Calculated properties

Crystal, Symmetry, Theory, Volume [Å³/atom], observed
Ca2Si, P63/mmc, DFT (r2SCAN), 26.0, -
α-BiI, -, r2SCAN+rVV10, 40.3, volume = 39.31 Å³/atom (diffraction)